DFT results

Within DFT (PBEsol), Ti4PdInC2 [P-6m2] is found to have an electron-phonon resistivity at 300 K of 51.2 micro-ohm cm.

Zr3Hg [Pm-3n] was studied in r2SCAN meta-GGA, where its ΔEf equals -0.22 eV/atom.

Within r²SCAN+rVV10, Tl2HgSiS4 [I-42m] is found to have a mean atoms-in-molecules (AIM) charge on Tl of 0.63 e, a mean atoms-in-molecules (AIM) charge on Hg of 0.59 e, a mean atoms-in-molecules (AIM) charge on Si of 2.66 e and a mean atoms-in-molecules (AIM) charge on S of -1.13 e.

Within r2SCAN meta-GGA, BiPdF6 [Fm-3m] is found to have a 400–700 nm absorption cross section per volume of a sphere in water in the small-particle limit of 10 μm²/μm³ and a 700–1350 nm absorption cross section per volume of a sphere in water in the small-particle limit of 23 μm²/μm³.

Y3Ni8Pd [R3m] was studied in r²SCAN+SOC, where its m_orb(Pd) for M ∥ c equals 0.004 μ_B and its orbital magnetic moment of palladium with spins along the a axis equals 0.005 μ_B.

Within DFT-LDA, LuNi4Cd [F-43m] is found to have an electronic density of states near the Fermi level (within about 0.4 eV) of 0.870 states/eV per atom.

Within r2SCAN meta-GGA, PZT 75/25 (Pb4Zr3TiO12) [Cm] is found to have a mean atoms-in-molecules (AIM) charge on Pb of 1.38 e, a mean atoms-in-molecules (AIM) charge on Zr of 2.66 e, a mean atoms-in-molecules (AIM) charge on Ti of 2.30 e and a mean atoms-in-molecules (AIM) charge on O of -1.32 e.

Within AM05, B7N2P4As [R3m] is found to have a mh* (harmonic average over directions) of 0.330 m0.

Sr2CoRhO5 [Cmc2_1] was studied in HSE06 hybrid DFT, where its theoretical Eg equals 2.18 eV.

SrCaPbBr6 [P4_2nm] was studied in r²SCAN+rVV10, where its mean atoms-in-molecules (AIM) charge on Sr equals 1.60 e, its mean atoms-in-molecules (AIM) charge on Ca equals 1.58 e, its mean atoms-in-molecules (AIM) charge on Pb equals 1.24 e and its mean atoms-in-molecules (AIM) charge on Br equals -0.74 e.

Within r2SCAN meta-GGA, CrNiB [C2/m] (remark: The state that began with all its spins parallel has lost its moments, and lies 127 meV per spin above this order in r2SCAN, which is far less than parallel spins do in the model. So its spins don't follow the model, and none of these values can be relied on) is found to have an antiferromagnetic transition temperature of 703 K, a magnetic transition temperature from mean-field theory (MFT) of 1020 K, a Curie–Weiss temperature of -1310 K, an energy span of the magnon dispersion of 325 meV and a maximum spin wave speed c_max of 94 km s⁻¹.

the Si1−xGex (x = 0.15625)/Si1−xGex (x = 0.875) interface, (110) orientation, at the in-plane lattice constant of Si was studied in HSE06+SOC, where its ΔEc (Si0.125Ge0.875 relative to Si0.84375Ge0.15625) equals 0.0889 eV, its ΔEv (Si0.84375Ge0.15625 relative to Si0.125Ge0.875) equals -0.754 eV, its theoretical band gap Eg of Si0.84375Ge0.15625 equals 0.993 eV and its theoretical band gap Eg of Si0.125Ge0.875 equals 0.328 eV.

Within r2SCAN meta-GGA, Hf2Nb2C3 [C2/m] is found to have a position of the reflectivity dip of 470 nm and a reflectivity at the dip of 41 %.

Within PET-OMat-S (machine-learned potential), CsNaCd2P2 [P-3m1] is found to have a ΔEf of -0.31 eV/atom.

YFe6Ga6 [Immm] was studied in r2SCAN meta-GGA, where its net spin moment equals 1.01 Bohr magnetons per atom. When YFe6Ga6 (alloy, I4/mmm) is measured, the saturation moment per atom is 0.6615 μB (magnetization).

MnRh6Zn5 [Cmmm] was studied in r2SCAN meta-GGA, where its ρλ figure of merit along the worst transport axis equals 18.4 ×10⁻¹⁶ Ω m².

Within DFT-LDA, wurtz-stannite Cu2MgSiS4 is found to have a V/N of 17.8 Å3/atom. Experimentally, it has a volume of 18.83 Å³/atom (293 K, diffraction).

Within HSE06+SOC, Cu2CdGeSe2S2 [C2] is found to have an undoped electrical conductivity over relaxation time at 600 K of 4e-05 ×10¹⁸ per Ω m s and an undoped electrical conductivity over relaxation time at 900 K of 0.0037 ×10¹⁸ per Ω m s.

Li substituting for Zn (site 2 of 2) in CdZn3Se4 [Pmm2] (1 in 12) was studied in optB88-vdW (remark: doubtful: it includes the strain energy of another functional's geometry), where its substitution energy E_sub equals -0.04 eV.

Within r²SCAN+rVV10, Tl2InGaTe4 [P4/nbm] (temperature: 300) is found to have a c-axis lattice thermal conductivity at 300 K from the Boltzmann transport equation with r2SCAN of 0.75 W/mK.

Within r2SCAN meta-GGA, BaAu9Sb2 [R-3m] is found to have a real part of the relative permittivity at 633 nm of -6.8 and an imaginary part of the dielectric constant at a wavelength of 633 nm of 18.

Within r²SCAN+U, CoAu2F8 [P2_1/c] is found to have an energy above the hull (EAH) of 0.0 meV atom⁻¹, a calculated density of 6.52 g/cm³ and a formation energy with SOC of -1.556 eV/atom.

FeNbO3F [P2_1/m] was studied in r²SCAN+U, where its antiferromagnetic transition temperature equals 13 K, its magnetic transition temperature from mean-field theory (MFT) equals 20 K, its Curie–Weiss temperature equals 7.0 K, its energy span of the magnon dispersion equals 3.6 meV, its maximum spin wave speed c_max equals 0.71 km s⁻¹ and its min. magnon speed equals 0.37 km s⁻¹.

Mg2Ir3Zn3 [Amm2] was studied in r2SCAN meta-GGA, where its elastic tensor component C11 equals 287 GPa, its elastic tensor component C12 equals 128 GPa, its elastic tensor component C13 equals 116 GPa, its elastic tensor component C22 equals 219 GPa, its elastic tensor component C23 equals 112 GPa and its elastic tensor component C33 equals 208 GPa.

Within TASK, C6H10Cl4N4Sn [P-1] (under 4 GPa) is found to have a theoretical Eg of 1.98 eV.

Within HSE06+SOC, Zr2SeS3 [Pmn21] is found to have a Seebeck coefficient S (undoped, DOS scattering, 900 K) of 476 μV/K.

C24H18Cl2N4O2 [P-1] was studied in r2SCAN meta-GGA, where its r2SCAN gap without SOC equals 1.48 eV.

Within r²SCAN+U, SrEuNiO2Br2 [I4mm] is found to have a Pugh's ductility index (B/G) of 1.35, a vl of 3.63 km s⁻¹, a transverse wave speed cT of 2.21 km s⁻¹, a mean sound velocity vm of 2.44 km s⁻¹, a Debye temperature TD of 270 K and a theoretical minimum κL of 0.62 W/mK.

V2Mo2C3 [C2/m] was studied in r2SCAN meta-GGA, where its compression modulus equals 254 GPa.

RhPt2Cu [I4/mmm] was studied in r2SCAN meta-GGA, where its magnitude of the Rh spin magnetic moment with spin-orbit coupling equals 0.00 μ_B and its net spin magnetic moment including spin–orbit interaction equals 0.00 μB per formula unit.

C2H2O4·2H2O [P2_1/c] was studied in r²SCAN+rVV10, where its ΔEf equals -1.08 eV/atom. In the lab, it shows a formation enthalpy of -1426 kJ/mol for C2H6O6 (298 K, combustion calorimetry).

C9H14BrCl3 [P-1] was studied in r²SCAN+rVV10, where its ΔEf equals -0.18 eV/atom.